DFT results

Compound	Space group	Case	Method	Remark	Result	measured
body-centered cubic aluminium	-	under 10 GPa	SCAN	-	volume 15.1 Å³/atom	Al (Fm-3m) at ambient pressure: volume = 16.60 Å³/atom (diffraction)
rhombohedral Rb<sub>2</sub>Sr(SeO<sub>3</sub>)<sub>2</sub>	R-3m	-	r²SCAN	-	electrons per atom (filled shells, Rb 4p) 6.0; band centre from the valence band top (filled shells, Rb 4p) -9.23 eV; electrons per atom (filled shells, Se 4p) 2.2; band centre from the valence band top (filled shells, Se 4p) -4.63 eV; electrons per atom (filled shells, O 2p) 5.0; band centre from the valence band top (filled shells, O 2p) -2.24 eV	-
orthorhombic zinc silicon nitride	-	wavelength: 248, thickness: 2000, diameter: 80, bias: 5, gap: HSE06, bands: semilocal, electron mobility: 10000	a photodiode's simulation (drift-diffusion from r2SCAN and HSE06, with an input set by hand)	with an input set by hand	quantum efficiency at 248 nm 0.00 %; bandwidth-efficiency product 0.00 GHz	-
tetragonal TaV<sub>2</sub>Fe<sub>3</sub>	P4/mmm	neutral v<sub>V</sub>, cell size N<sub>atoms</sub> = 24	HSE06	doubtful	density of states within about 0.4 eV of the Fermi level 0.476 states/eV per atom	-
monoclinic BaYCoMnO<sub>5</sub>	Cm	-	r2SCAN+U	-	magnetisation 0.16 T; spin polarisation at Fermi level 39 %	-
PrTbH2I4	P-6m2	-	r2SCAN+rVV10	-	hole mass (in the ab plane) 1.5 m_e; hole mass (along c) 2.2 m_e	-
orthorhombic Sr<sub>5</sub>GeBi<sub>2</sub>	Pnma	-	r2SCAN+rVV10	-	hole mass (along a) 0.34 m_e; hole mass (along c) 1.6 m_e; hole mass (along b) 3.9 m_e	-
monoclinic gallium monotelluride	C2/m	O<sub>Te</sub>, 4i Wyckoff site with reduced coordinates (0.34, 0, 0.32)	HSE06	further charges may be stable	transition level above valence band (0/-2) 1.58 eV; transition level below conduction band (0/-2) 0.11 eV	-
tetragonal K<sub>2</sub>NiBr<sub>5</sub>	P4/mmm	-	r²SCAN	-	Neel temperature 317 K; mean field temperature 537 K; magnon bandwidth 430 meV; fastest magnon speed 200 km/s; slowest magnon speed 110 km/s	-
triclinic Tl<sub>2</sub>PbCuF<sub>6</sub>	P-1	-	r²SCAN	-	volume 17.2 Å³/atom	-
Y3Mg2Ir2PdZn	Amm2	(001) surface, ending in 2 Mg over Ir2Pd and, on the other side, ending in Zn over 2 Y	r²SCAN	-	mean surface energy 1.21 J/m²; mean tensile surface stress averaged over directions 1.6 N/m	-
half-Heusler NdPdBi	-	holes in the valence band	r2SCAN+SOC	The undoped crystal's own electrons and holes change the coefficient by 10 μV/K or more up to 10¹⁹ per cm³ at 300 K, up to 10¹⁹ at 600 K and up to 10²⁰ at 900 K, and the second set's often at heavier doping and lower temperature too. Those values, of which some even have their sign reversed, hang on the gap, and on giving electrons and holes the same relaxation time. In the DFT code and without spin-orbit coupling, HSE06 gives these bands a gap of 0.35 eV	Seebeck coefficient at 900 K (doping 1e+18 per cm³) -20 μV/K; Seebeck coefficient at 900 K (doping 1e+19 per cm³) -2 μV/K; Seebeck coefficient at 900 K (doping 1e+20 per cm³) 103 μV/K	-
orthorhombic YIrGa(101) surface	Pnma	terminated by YIr over Y	r²SCAN	-	tensile surface stress averaged over directions 1.7 N/m	-
tetragonal La<sub>5</sub>Cu<sub>2</sub>Au	I4/mcm	-	r²SCAN	-	energy of formation -0.27 eV/atom	-
C	R-3m	P substituting for C (site 1 of 2), 1 in 64	HSE06	doubtful: it includes the strain energy of another functional's geometry	substitution energy 3.26 eV	-
orthorhombic In<sub>2</sub>Ga<sub>3</sub>As<sub>3</sub>S<sub>3</sub>	Pmm2	absolute temperature 600 K	r2SCAN+rVV10	-	lattice thermal conductivity 1.9 W/(m K); isotopically pure lattice thermal conductivity 1.9 W/(m K); lattice thermal conductivity in 100 nm grains 1.5 W/(m K); lattice thermal diffusivity 1.1 mm²/s; isochoric heat capacity 1.66 MJ/(m³ K); heat capacity weighted anharmonic linewidth percent of frequency 4.5	-
rhombohedral ordered Sr<sub>0.8</sub>Ca<sub>0.2</sub>O	R-3m	-	r²SCAN	-	energy of formation -3.01 eV/atom	-
Ca3La4O9	R3	electrons	HSE06+SOC	-	highest power factor over relaxation time (300 K) 2.9 ×10¹⁰ W/(m K² s); highest power factor over relaxation time (600 K) 7.6 ×10¹⁰ W/(m K² s); highest power factor over relaxation time (900 K) 12 ×10¹⁰ W/(m K² s)	-
rhombohedral silver(I) hexafluoroarsenate	R-3	-	r²SCAN	-	electrons per atom (filled shells, F 2p) 5.6; band centre from the valence band top (filled shells, F 2p) -4.33 eV	-
tetragonal ZrPt<sub>2</sub>Au	I4/mmm	-	r²SCAN	-	resistivity times mean free path along worst axis 19.5 ×10⁻¹⁶ Ω m²	-
triclinic ZnSbF<sub>6</sub>	P-1	spin-restricted	r2SCAN+U+rVV10	-	density 4.75 g/cm³	-
CsYHgI6	C2	-	r2SCAN+rVV10	-	mean Bader basin volume (Cs) 42.1 Å³; mean Bader basin volume (Y) 16.2 Å³; mean Bader basin volume (Hg) 25.3 Å³; mean Bader basin volume (I) 53.8 Å³	-
Sc3ZrN3	I-43m	-	r²SCAN	-	bulk modulus 165 GPa	-
tetragonal AgTi<sub>4</sub>	I4/mmm	+3% shear deformation between [100] and [001]	r2SCAN+rVV10	-	density of states within about 0.2 eV of the Fermi level 1.192 states/eV per atom; energy relative to the unstrained cell 3.407 meV/atom; shear stress 2.202 GPa	-
orthorhombic Hf<sub>3</sub>NbRu<sub>4</sub>	Pmmm	-	r²SCAN	-	mean interband ε2 from 800 to 2500 nm 34	-
monoclinic CaScAlSiO<sub>6</sub>	C2	-	r²SCAN	-	rms displacement at 298 K (Ca, a) 0.104 Å; rms displacement at 298 K (Ca, b) 0.076 Å; rms displacement at 298 K (Ca, c) 0.082 Å; rms displacement at 298 K (Sc, a) 0.069 Å; rms displacement at 298 K (Sc, b) 0.064 Å; rms displacement at 298 K (Sc, c) 0.062 Å	-
tetragonal HfRh<sub>2</sub>Pt	P4/mmm	-	r²SCAN	-	elastic constant (C11) 384 GPa; elastic constant (C12) 176 GPa; elastic constant (C13) 182 GPa; elastic constant (C33) 373 GPa; elastic constant (C44) 167 GPa; elastic constant (C66) 163 GPa	-
α-thorium disilicide	-	-	r²SCAN	-	resistivity times mean free path along worst axis 11.2 ×10⁻¹⁶ Ω m²	-
hexagonal BaZn(CO<sub>3</sub>)F<sub>2</sub>	P6<sub>3</sub>/m	absolute temperature 300 K	r²SCAN	-	frequency below which heat is carried in 100 nm grains (50%) 60 cm-1; frequency below which heat is carried in 100 nm grains (90%) 277 cm-1	-
Zr3Te2	I4/mmm	-	r2SCAN+D4	-	volume 26.0 Å³/atom	-
trigonal Te(10-10) on tetragonal HfO<sub>2</sub>(001)	-	-	r2SCAN+rVV10 with HSE06 band edges	-	valence offset (film less substrate) 3.96 eV; conduction offset (film less substrate) -1.93 eV	-
rhombohedral AlB<sub>4</sub>N<sub>3</sub>P<sub>2</sub>	R3m	-	PET-MAD-S 1.6 (machine-learned potential)	-	elastic constant C44 152.2 GPa; Poisson's ratio (Hill average) 0.232; Vickers hardness (empirical estimate) 21.58 GPa; longitudinal speed of sound in a polycrystal 11.35 km/s; transverse speed of sound in a polycrystal 6.703 km/s; elastic Debye temperature 1059 K	-